[PET-OMat-S (machine-learned potential)] L21 SnCo2V: bulk modulus = 171 GPa
[r2SCAN] monoclinic UBeBaS4 (No. 11): field gradient Vzz (Ba) = -7.49 ×10²¹ V/m², field gradient's asymmetry (Ba) = 0.72, quadrupole coupling size (Ba) = 42.7 MHz, highest NQR line (Ba) = 23.1 MHz, field gradient Vzz (Be) = 0.037 ×10²¹ V/m², field gradient's asymmetry (Be) = 0.57
[HSE06] orthorhombic TaIrRbO6 (No. 44): computed band gap = 1.39 eV
[r2SCAN+rVV10] Mg(N3)2·6H2O (Fmmm): distance to the next valence band = 0.04 eV
[r2SCAN+rVV10] tetragonal ZrRb2I4Br2 (No. 139): energy above hull = 8 meV/atom, cohesive energy = 3.37 eV/atom, density = 4.38 g/cm³, formation energy with spin-orbit coupling = -1.537 eV/atom
[vdW-DF3-opt2] FeSi-type GaPd: energy of formation = -0.64 eV/atom; vs expt.: formation enthalpy = -143 kJ/mol (by high-temperature direct synthesis calorimetry)
[r2SCAN] orthorhombic Rh2Ta (No. 62), Va_Rh^×, 4c site (0.06, 0.25, 0.78), under Rh-rich conditions: defect formation energy = 2.17 eV
[r2SCAN] Mg4Zn4TeSe5S2 (I-42m): density = 4.04 g/cm³, energy above competing phases = 26 meV/atom, cohesive energy = 3.25 eV/atom